[r²SCAN+D3(BJ)] SnPtS2Te2 in P2/m, #10, -1.2% uniaxial strain parallel to [100] (remark: without LO-TO splitting): highest optical phonon frequency at Γ = 314 cm⁻¹
[r²SCAN+D3(BJ)-ATM] Ca2Ta2O7 in C2/m, #12, substitutional Zr impurity at the Ta site, 1/6 substitution: substitution energy = 2.14 eV
[r²SCAN] Ti3PtC in R-3c, #167: V/N = 14.2 Å³ per atom
[r²SCAN] ZrTaGe2Sb2 in P4mm, #99: Zr 4d orbital occupancy per atom = 3.3, centre of gravity of the occupied Zr 4d states with respect to the Fermi energy = -2.24 eV, Ta 5d orbital occupancy per atom = 4.2, centre of gravity of the occupied Ta 5d states with respect to the Fermi energy = -2.62 eV, Ge 4s orbital occupancy per atom = 1.3, centre of gravity of the occupied Ge 4s states with respect to the Fermi energy = -8.90 eV
[r²SCAN0] C15 LaPt2 in Fd-3m, #227: lattice parameter along the a axis = 7.786 angstrom; vs experimental value: a = 7.781 Å (diffraction)
[r²SCAN] Mo4C in P21/c, #14: computed electronic band gap = 0.00 eV
[r²SCAN] CaCdNb4O12 in C2/m, #12, -1% uniaxial strain parallel to [010] (remark: doubtful): hole effective mass mh* harmonically averaged over directions = 1.925 m_e
[r²SCAN shifted to the HSE06 gap] Cs2Sr(N3)4 in Cmcm, #63: long-wavelength limit of the optical refractive index n∞ = 1.79, ε_inf = 3.20, real refractive index (589 nm) = 1.83, static electronic birefringence = 0.396, birefringence at 589 nm = 0.434, Abbe value = 27
[PBEsol] CaRuO4 in I41/amd, #141: ΔEf = -1.65 eV/atom
[HSE06] C2H2F3KO4S(100) slab in P21/c, #14, F termination above F and H, from the bulk band edges: surface electron affinity χ = 0.29 eV
[r²SCAN] V4C2AsP in P-6m2: compression modulus = 226 GPa
[r²SCAN+rVV10] CsPbRuBr6 in C2, #5: Ru magnetic moment = 0.73 μ_B
[r²SCAN] Cu2CdSnSeS3 in Cm, #8: ΔEf = -0.51 eV/atom
[LDA] Ni3Cu5 in P4mm, -1% uniaxial strain along [110]: computed electronic band gap = 0.00 eV
[HSE06 + spin-orbit coupling] Rb2O2H2SeCl4 in Cmc21, #36, n-type conduction: thermopower S with 1e+18 carriers/cm³ at 900 K = -736 μV/K, thermopower S with 1e+19 carriers/cm³ at 900 K = -538 μV/K, thermopower S with 1e+20 carriers/cm³ at 900 K = -340 μV/K, thermopower S with 1e+21 carriers/cm³ at 900 K = -140 μV/K
[r²SCAN] BiScF6 in R-3, #148: V/N = 17.6 Å³ per atom